Calculated properties

r2SCAN run on BaFeSn3 (I4mm) finished: E_form = -0.26 eV atom⁻¹
r2SCAN run on Zr6GeAs3P2 (C2/m, monoclinic) finished: bulk modulus B = 128 GPa
r²SCAN with HSE06 band edges run on ZrO2 (Pca21, orthorhombic), phosphorus-on-oxygen substitution, site 4a at 0.13 0.43 0.36 (remark: further charges may be stable) finished: (+3/+1) thermodynamic transition level above the valence band edge = 2.83 eV, (+3/+1) thermodynamic transition level below the conduction band edge = 2.66 eV, (+1/−1) thermodynamic transition level above the valence band edge = 3.21 eV, (+1/−1) thermodynamic transition level below the conduction band edge = 2.29 eV
r²SCAN+rVV10 run on P4mm BaTiO3(110) on a Fd-3m Ge(110) substrate, fit 2 finished: ideal work of separation (W_sep) = 1.22 J/m², shortest distance across the interface = 1.89 Å, interfacial dipole = -1.26 eV
r2SCAN run on ZrZnN2(120) slab (Pna21, orthorhombic) finished: surface formation energy = 1.65 J/m²
r2SCAN run on SrBaSiO4 (P212121, orthorhombic) (remark: signs depend on the cell's orientation) finished: lattice contribution to the linear electro-optic coefficient r63 = 0.33 pm/V, lattice contribution to the linear electro-optic coefficient r52 = 0.11 pm/V, lattice contribution to the linear electro-optic coefficient r41 = -0.01 pm/V
r²SCAN+rVV10 run on CdNdCsTe3 (Cmcm, orthorhombic) finished: √⟨u²⟩ per Cartesian component for Cs at 0 K = 0.052 Å, √⟨u²⟩ per Cartesian component for Nd at 0 K = 0.040 Å, √⟨u²⟩ per Cartesian component for Cd at 0 K = 0.046 Å, √⟨u²⟩ per Cartesian component for Te at 0 K = 0.042 Å
r2SCAN run on Sn2Co (I4/mcm, tetragonal) finished: net magnetization = 0.00 μ_B/atom
PET-OMat-S (machine-learned potential) run on LiMgPdSn-type AlNiCoMn finished: VRH shear modulus G = 81.00 GPa, Young's modulus E in the Hill approximation = 209.2 GPa, C11 = 216.8 GPa, C12 = 142.5 GPa, C44 = 135.5 GPa, isotropic Poisson ratio (VRH) = 0.291
r2SCAN run on Ca4SrBa (F-43m, cubic) finished: main component V_zz of the EFG tensor at Ba = 0.00 ×10²¹ V/m², main component V_zz of the EFG tensor at Sr = 0.00 ×10²¹ V/m²
r2SCAN run on CuMgTiP3O12 (R3c, rhombohedral) finished: basal-plane hole effective mass = 2.0 m_0, hole mass parallel to the c-axis = 13 m_0
RPBE run on fluorite-type LuH2 (Fm-3m) finished: E_form = -0.56 eV atom⁻¹; vs observed: formation enthalpy -208 kJ/mol
r²SCAN+rVV10 shifted to the HSE06 gap run on Be2CeBa2As4 (C2/m, monoclinic) finished: computed absorption edge offset above E_g = 0.45 eV, direct absorption onset at α = 10 μm⁻¹ = 1.54 eV, α_dir(589 nm) = 26 per μm, ideal solar cell efficiency for a 0.5 μm thick absorber with direct absorption only = 19.7 %
r2SCAN run on ordered Ba1.5Sr0.5MgSi2O7 (Cm, monoclinic) finished: highest lattice vibrational frequency = 1059 cm⁻¹, highest Γ-point LO phonon wavenumber = 1059 cm⁻¹, average phonon frequency = 420 cm⁻¹, Debye temperature θ_D from the average phonon frequency = 805 K, widest gap in the phonon density of states = 166 cm⁻¹, vibrational zero-point energy = 78.1 meV per atom
r2SCAN run on LiMnO4·3H2O(30-31) slab (P63mc, hexagonal), no spin (remark: may be polar) finished: surface formation energy = 0.23 J/m²
r²SCANh run on LuCrO4 (I41/amd) finished: volume = 12.6 Å³/atom; vs observed: volume 12.76 Å³/atom (diffraction)